Simulation summary

## AlO<sub>6</sub>PaTi (P-31c)
r2SCAN results
main component V<sub>zz</sub> of the EFG tensor at Al: 0.098 ×10²¹ V/m²
electric field gradient asymmetry η at the aluminum nucleus: 0.00
abs(C<sub>Q</sub>) for Al: 0.346 MHz
frequency of the uppermost Al NQR line: 0.104 MHz
main component V<sub>zz</sub> of the EFG tensor at Pa: -23.1 ×10²¹ V/m²
electric field gradient asymmetry η at the protactinium nucleus: 0.00

## AuCu<sub>2</sub>Ge (Cmmm)
r2SCAN results
mass density: 10.49 g/cc
ΔE vs. competing phases: 39 meV atom⁻¹
atomisation energy per atom: 3.77 eV/atom
electronic density of states at the Fermi level N(E<sub>F</sub>): 0.22 per eV per atom

## AuK<sub>2</sub>P (Cmcm)
r2SCAN + spin-orbit coupling results
remark: The undoped crystal's own electrons and holes change the coefficient by 10 μV/K or more up to 10¹⁹ per cm³ at 900 K, and the second set's often at heavier doping and lower temperature too. Those values hang on the gap, and on giving electrons and holes the same relaxation time. r2SCAN usually makes a gap too narrow. HSE06 gives these bands a gap of 1.41 eV
σ<sub>a</sub>/τ (undoped, 600 K): 0.00017 ×10¹⁸ per Ω m s
σ<sub>a</sub>/τ (undoped, 900 K): 0.0081 ×10¹⁸ per Ω m s
undoped electrical conductivity over relaxation time along the b axis at 600 K: 0.00018 ×10¹⁸ per Ω m s
undoped electrical conductivity over relaxation time along the b axis at 900 K: 0.0080 ×10¹⁸ per Ω m s
intrinsic electrical conductivity in the c direction divided by the relaxation time at 600 K: 0.00091 ×10¹⁸ per Ω m s
intrinsic electrical conductivity in the c direction divided by the relaxation time at 900 K: 0.049 ×10¹⁸ per Ω m s

## Be<sub>2</sub>SSe (P-4m2), at 300 kelvin
r2SCAN results
wavenumber below which vibrational modes carry 50% of the heat current: 86 1/cm
wavenumber below which vibrational modes carry 90% of the heat current: 206 1/cm

## Ba<sub>3</sub>CaMo<sub>2</sub>O<sub>9</sub> (C2)
r2SCAN+U shifted to the HSE06 gap results
refractive index at 13° from [001] at a wavelength of 589 nm: 2.14
refractive index n along [010] at λ = 589 nm: 1.91
refractive index for 589 nm light polarised at an angle of 12° to the a-axis: 2.92

## SrMnIn4 (Cmcm)
r2SCAN results
mean net atomic charge of Sr from Bader analysis: 1.34 e
mean net atomic charge of Mn from Bader analysis: 0.16 e
mean net atomic charge of In from Bader analysis: -0.38 e

## Ni3Sn-type La3Al (P63/mmc)
r2SCAN results
L* value: 85
CIELAB a* (+ red, − green): 0.00
CIELAB b*: 2
metric chroma C*<sub>ab</sub>: 2

## NiO<sub>6</sub>RhTe (P4<sub>2</sub>nm)
r2SCAN+U results
298 K rms displacement ⟨u_c²⟩^(1/2) of oxygen atoms: 0.062 Å
rms vibrational amplitude of oxygen in a direction perpendicular to c at 298 K: 0.076 Å

## Co2FeAl (Fm-3m)
TM results
density of states N(E) averaged over approximately E<sub>F</sub> ± 0.4 eV: 0.296 states/eV per atom
DOS spin polarization near E<sub>F</sub>: 42.55 %
maximum local spin moment: 2.748 μ_B
measured: CoFe0.5Al0.5 (Pm-3m): ordered moment 2.68 μB (film, 10 nm, for Fe, 300 K, XMCD sum rules)

## Ge<sub>4</sub>IrLa<sub>2</sub>Pd<sub>3</sub> (P-4m2)
r2SCAN results
n(Pd 4d) per atom summed over filled states: 9.2
band center ε_4d − E<sub>F</sub> of occupied Pd states: -3.81 eV
n(Ge 4s) per atom summed over filled states: 1.4
band center ε_4s − E<sub>F</sub> of occupied Ge states: -8.98 eV
n(Ge 4p) per atom summed over filled states: 2.8
band center ε_4p − E<sub>F</sub> of occupied Ge states: -3.41 eV

## Cl<sub>2</sub>Hg<sub>2</sub>O<sub>2</sub>Sr (P2<sub>1</sub>/c), V<sub>O</sub>, on the 4e position, fractional coordinates 0.15, 0.68, 0.73
DD-RSH-CAM results
remark: further charges may be stable
(2+/0) level relative to the valence band maximum: 2.31 eV
(2+/0) level's depth below the conduction band minimum: 1.96 eV

## GaAs(110)/SrMg<sub>2</sub>As<sub>2</sub>(0001) stack
r2SCAN+rVV10 results
ideal work of separation: 0.659 J/m2
closest atomic contact across the interface: 2.56 Å
dipole-induced potential shift at the interface: 1.07 eV